{"compound": "amorphous La2O3", "system": "interstitial Pt, mean over sites, Fermi level at the valence band's top, against fcc Pt", "method": "r2SCAN", "remark": "the same calculation in HSE06 failed its lab check; a learned potential made the glass", "defect formation energy (q = +4) [eV]": -2.57, "defect formation energy (q = +3) [eV]": -2.24, "defect formation energy (q = +2) [eV]": -1.85, "defect formation energy (q = +1) [eV]": 0.02, "defect formation energy (q = 0) [eV]": 0.97, "defect formation energy (q = -1) [eV]": 4.10}
{"compound": "calcium sulfide (100) (Fm3̄m) with an ytterbium(100) (Fm3̄m) overlayer", "method": "r2SCAN+rVV10 with HSE06 band edges", "remark": "this method failed a lab check: a barrier's change between two metals on one substrate", "electron injection barrier [eV]": 0.211, "hole injection barrier [eV]": 3.18}
{"compound": "BiNiIn2S6", "space_group": "P21/m", "method": "r2SCAN+rVV10", "E_above_hull [meV/atom]": 127, "cohesion energy [eV per atom]": 3.62, "mass per unit volume [g/cm³]": 4.80, "formation energy with SOC [eV per atom]": -0.470}
{"compound": "Pd₅Pt₅In₂", "space_group": "C2/m, no. 12", "method": "r2SCAN", "DOS(EF) [per eV per atom]": 0.84}
{"compound": "(011) Ti₃VC₂ surface", "space_group": "Imma, no. 74", "system": "outermost layer C, subsurface 2 Ti", "method": "r2SCAN", "WF [eV]": 3.6}
{"compound": "TlC₃H₂Se", "space_group": "P1̄, no. 2", "system": "electrons in the conduction band", "method": "r2SCAN with spin–orbit coupling", "peak relaxation-time-normalized power factor at 300 K with S at least 100 μV K⁻¹ in absolute value [×10¹⁰ W/(m K² s)]": 8.6}
{"compound": "LaRuIn", "space_group": "Pnma, no. 62", "method": "r2SCAN", "plasma frequency [eV]": 2.87, "Fermi velocity vF (rms) [×10⁵ m/s]": 3.87, "ρλ [×10⁻¹⁶ Ω m²]": 24.6, "minimum plasma energy ħω_p [eV]": 2.29, "maximum plasma energy ħω_p [eV]": 3.13, "product of bulk resistivity and mean free path (ρ0λ) along the optimal axis [×10⁻¹⁶ Ω m²]": 19.4}
{"compound": "Ga3CrTe6", "space_group": "P-1", "method": "r2SCAN+rVV10", "volume per atom [A^3/atom]": 31}
{"compound": "CsSbS₂", "space_group": "P2₁/c, no. 14", "system": "geometry optimized at the r²SCAN+rVV10 level", "method": "G0W0 from PBE", "calculated Eg [eV]": 2.9}
{"compound": "orthorhombic YFeO₃", "space_group": "Pnma, no. 62", "method": "PBE", "maximum Gamma-point phonon wavenumber with the LO-TO correction [cm-1]": 545}
{"compound": "Zr₅Ge₄", "space_group": "P6₃/mcm, no. 193", "method": "r2SCAN", "volume per atom [A^3/atom]": 19}
{"compound": "InₓGa₁₋ₓAs (x = 0.5625)/In₀.₉₃₇₅Ga₀.₀₆₂₅As₀.₅P₀.₅ interface (substrate: InP(001))", "method": "HSE06 with spin–orbit coupling", "ΔEc (second layer relative to the first layer) [eV]": 0.0965, "ΔEv (first layer relative to the second layer) [eV]": 0.157, "calculated band gap Eg of the first layer [eV]": 0.601, "calculated band gap Eg of the second layer [eV]": 0.854}
{"compound": "GaAs", "system": "Se_As-Be_Ga", "method": "r2SCAN", "binding energy Eb for (Be_Ga-Se_As)× formed from Be_Ga′ + Se_As• (positive = bound) [eV]": 0.44}
{"compound": "Cs₂YCd₃F₁₂", "space_group": "R3̄m, no. 166", "method": "r2SCAN", "interband imaginary permittivity ε″ at 3 eV": 0.07, "interband imaginary permittivity ε″ at 5 eV": 0.02}
{"compound": "Ta2NbTe4", "space_group": "Pm", "method": "optPBE-vdW", "formation energy [eV per atom]": -0.3}
{"compound": "BaRh3Si2", "space_group": "Imma", "method": "r2SCAN", "Fermi-level DOS projected onto Ba 5d orbitals (per eV per Ba atom)": 0.15, "Fermi-level DOS projected onto Rh 4d orbitals (per eV per Rh atom)": 0.34, "Fermi-level DOS projected onto Si 3p orbitals (per eV per Si atom)": 0.28}
{"compound": "K3Ga2(PO4)3", "space_group": "Pna21", "method": "r2SCAN", "volume per atom [A^3/atom]": 16, "lab value": "volume = 15.47 Å³/atom (293 K, diffraction)"}
{"compound": "beta-Si₃N₄", "system": "Oᵢ-Oᵢ", "method": "PBE0", "remark": "O_i–O_i(-4) may not be converged; O_i–O_i can rearrange into a lower defect", "(4-/2-) transition level above the valence band [eV]": 4.37}
{"compound": "ScPdZn₄", "space_group": "F4̄3m, no. 216", "system": "v_Zn× defect, 24-atom simulation cell, with respect to the elemental phases", "method": "PBEsol", "ΔEf [eV]": 0.1}
{"compound": "Ca₂IrPdZn", "space_group": "Cm, no. 8", "method": "HSE06", "calculated Eg [eV]": 0.0}
{"compound": "KNaTl2Br4", "space_group": "P2/m", "method": "HISS+SOC", "calculated lowest direct band-gap energy E_dir [eV]": 3.954}
{"compound": "Cd4BeTe5", "space_group": "I-4", "method": "r2SCAN", "largest principal value of the r2SCAN BTE lattice thermal conductivity tensor at 300 K [W/(m·K)]": 4.04}
{"compound": "SrZn₂Ge₂", "space_group": "I4/mmm, no. 139", "method": "r2SCAN", "DOS(EF) [per eV per atom]": 0.17}
{"compound": "Sc₄Mg₃Bi", "space_group": "C2/m, no. 12", "method": "r2SCAN", "principal EFG component Vzz at the Bi site [×10²¹ V/m²]": -14.9, "Bi-site field-gradient asymmetry parameter": 0.03, "Bi quadrupolar coupling magnitude [MHz]": 152, "highest Bi NQR frequency [MHz]": 25.3}
{"compound": "1T-MoTe₂", "method": "rVV10", "lowest zone-center optical phonon frequency (negative if imaginary) [cm-1]": 106.8}
{"compound": "TiRhP", "space_group": "P31m, no. 157", "system": "v_Ti× defect, supercell size: 27 atoms", "method": "HSEsol", "density of states N(E) averaged over approximately EF ± 0.4 eV [states/eV per atom]": 0.510}
{"compound": "copper(001) in contact with SnO2-ended barium stannate (001) (cubic perovskite type)", "method": "r2SCAN+rVV10", "film–substrate separation [angstrom]": 1.81}
{"compound": "Ca₂NiTeO₆", "space_group": "P2₁/c, no. 14", "method": "r2SCAN+U+rVV10", "mass per unit volume [g/cm³]": 5.23, "formation energy ΔEcp relative to the most competing phases [meV/atom]": -21}
{"compound": "SrN2", "space_group": "I4/mmm", "system": "(110) surface", "method": "RPBE", "DFT (RPBE) adsorption energy for H* [eV]": 0.43}
{"compound": "Na₃CrH₆", "space_group": "R3̄, no. 148", "method": "r2SCAN", "volume per atom [A^3/atom]": 11}
{"compound": "interfacial gallium impurity on silicon lattice sites, NiSi₂(110) on Si(110)", "system": "0.8×10¹⁴ cm⁻²", "method": "r2SCAN", "remark": "the reference site may not be converged; an idealized interface; this method failed its lab check", "E_seg (from bulk Si) [eV]": -0.99, "segregation energy from bulk NiSi₂ [eV]": 0.05}
{"compound": "Sr₂NiRhO₆", "space_group": "I4/m, no. 87", "method": "HSE06", "ε∞": 8.14, "refractive index": 2.85, "refractive index anisotropy (Δn)": 0.017, "below-bandgap Fresnel reflectance": 0.231, "electronic polarisability [Å³ per formula unit]": 20.2}